{"compound": "CaFeRuB2", "space_group": "I-4m2", "method": "r²SCAN", "permittivity at 633 nm (ε1)": 2.2, "permittivity at 633 nm (ε2)": 11}
{"compound": "thiospinel Rh2CoS4", "space_group": "Fd-3m, cubic", "method": "r²SCAN", "energy above hull [meV/atom]": 0.0, "cohesive energy [eV/atom]": 4.53, "density [g/cm³]": 5.51}
{"compound": "ZnMnCr", "space_group": "Imm2, orthorhombic", "method": "r²SCAN", "permittivity at 633 nm (ε1)": 12, "permittivity at 633 nm (ε2)": 19}
{"compound": "MnZnO2", "space_group": "Pna2_1, orthorhombic", "method": "r²SCAN+U", "electron mass (along b) [m_e]": 0.29, "electron mass (along c) [m_e]": 0.29, "electron mass (along a) [m_e]": 0.30}
{"compound": "C4H11NO2S", "space_group": "Pmn2_1, orthorhombic", "method": "r²SCAN+rVV10", "energy above hull [meV/atom]": 117, "cohesive energy [eV/atom]": 4.07, "density [g/cm³]": 1.44}
{"compound": "Ca2ScIn3", "space_group": "Cmmm", "method": "r²SCAN", "states at the Fermi level per eV per atom of its element (Ca 3d)": 0.30, "states at the Fermi level per eV per atom of its element (Sc 3d)": 0.89, "states at the Fermi level per eV per atom of its element (In 5s)": 0.036, "states at the Fermi level per eV per atom of its element (In 5p)": 0.35}
{"compound": "interface of AlAs1−xSbx (x = 0.9375) with InAs on GaSb(001)", "method": "HSE06 + spin-orbit coupling", "electron barrier from the first layer into the second [eV]": -1.40, "hole barrier from the first layer into the second [eV]": 0.164, "theoretical first layer's gap [eV]": 1.50, "theoretical second layer's gap [eV]": 0.263}
{"compound": "NiGaAlO4", "space_group": "Imma", "system": "at 600 K", "method": "r²SCAN+U", "median free path (heat carriers) [nm]": 61, "median speed (heat carriers) [km/s]": 4.4, "median lifetime (heat carriers) [ps]": 13}
{"compound": "YbEuH2I2", "space_group": "P4mm, tetragonal", "method": "r²SCAN+rVV10 shifted to the HSE06 gap", "refractive index at long wavelengths": 2.17, "electronic permittivity": 4.70, "refractive index at 589 nm": 2.30, "birefringence at long wavelengths": 0.052, "birefringence at 589 nm": 0.069, "onset of direct absorption at 1 per μm [eV]": 2.79}
{"compound": "AuRh3Ca2", "space_group": "R-3m, rhombohedral", "method": "PBEsol", "bulk modulus [GPa]": 133}
{"compound": "Sn2Sc2Ca2O", "space_group": "I4/mmm, tetragonal", "method": "r²SCAN", "electrons per atom (filled shells, Sc 3d)": 1.7, "band centre from the Fermi level (filled shells, Sc 3d) [eV]": -2.72, "electrons per atom (filled shells, Sn 5s)": 1.6, "band centre from the Fermi level (filled shells, Sn 5s) [eV]": -7.43, "electrons per atom (filled shells, Sn 5p)": 3.9, "band centre from the Fermi level (filled shells, Sn 5p) [eV]": -1.86}
{"compound": "La3Li4Ge4", "space_group": "Immm, orthorhombic", "method": "r²SCAN", "remark": "metallic, and in good metals electrons carry most of the heat", "bulk over shear modulus": 1.37, "longitudinal sound speed [km/s]": 4.67, "transverse sound speed [km/s]": 2.84, "mean sound speed [km/s]": 3.14, "Debye temperature [K]": 336, "minimum lattice thermal conductivity [W/(m K)]": 0.75}
{"compound": "tetragonal Mn₂YB₂", "space_group": "No. 139", "system": "neutral antisite manganese on the yttrium sublattice, 25 atoms per supercell, pure elements as reference", "method": "r²SCAN+rVV10", "formation energy [eV]": 2.6}
{"compound": "tetragonal barium titanate", "system": "iron on the titanium site (FeTi)", "method": "HSE06", "remark": "By its imaginary polar vibration the perfect crystal would distort at 0 K, and these numbers are for the undistorted form", "transition level above valence band (+2/+1) [eV]": 0.41, "transition level below conduction band (+2/+1) [eV]": 2.94, "transition level above valence band (+1/-1) [eV]": 0.47, "transition level below conduction band (+1/-1) [eV]": 2.88, "transition level above valence band (-1/-2) [eV]": 2.45, "transition level below conduction band (-1/-2) [eV]": 0.90}
{"compound": "TaHf2Sc3B12", "space_group": "P6/mmm, hexagonal", "method": "r²SCAN", "shear modulus [GPa]": 240, "Young's modulus [GPa]": 536}
{"compound": "RuCoVSi", "space_group": "P4/nmm, tetragonal", "method": "r²SCAN", "bulk modulus [GPa]": 255}
{"compound": "alpha-SnMnLi2S4", "method": "r²SCAN shifted to the HSE06 gap", "refractive index at long wavelengths": 2.15, "electronic permittivity": 4.61, "refractive index at 589 nm": 2.24, "birefringence at long wavelengths": 0.027, "birefringence at 589 nm": 0.039, "Abbe number": 15}
{"compound": "Ni3Yb2B6", "space_group": "Cmmm, orthorhombic", "method": "r²SCAN", "interband ε2 (0.5 eV)": 68, "interband ε2 (0.75 eV)": 50, "interband ε2 (1 eV)": 45, "interband ε2 (1.25 eV)": 36, "interband ε2 (1.5 eV)": 30, "interband ε2 (2 eV)": 19}
{"compound": "CdCa2TeO6", "space_group": "P2_1/c, monoclinic", "observed": "band gap 3.9 eV (powder, diffuse reflectance)", "method": "HSE06", "theoretical least direct gap [eV]": 3.77, "theoretical band gap with spin-orbit coupling [eV]": 3.78, "theoretical least direct gap with spin-orbit coupling [eV]": 3.78}
{"compound": "rhombohedral Bi", "space_group": "R-3m", "system": "Bi migration by the vacancy mechanism, path: the easiest that leads in all three directions", "method": "r²SCAN+rVV10 on a learned potential's paths", "migration barrier in all three directions [eV]": 0.77}
{"compound": "TaInOI4", "space_group": "C2, monoclinic", "method": "r²SCAN+rVV10", "mean Bader charge (In) [e]": 0.69, "mean Bader charge (Ta) [e]": 2.33, "mean Bader charge (O) [e]": -1.19, "mean Bader charge (I) [e]": -0.46}
{"compound": "KBiSnS3", "space_group": "P21/m", "method": "r²SCAN+rVV10", "theoretical least direct gap with spin-orbit coupling [eV]": 1.38}
{"compound": "Ga5Au2Sr", "space_group": "Immm, orthorhombic", "method": "r²SCAN", "states at the Fermi level [per eV per atom]": 0.31}
{"compound": "Nb2PaRbO8", "space_group": "P-3m1, trigonal", "method": "r²SCAN", "nearest neighbours (Nb–O) [Å]": 1.74, "nearest neighbours (Pa–O) [Å]": 2.17, "nearest neighbours (Rb–O) [Å]": 3.06}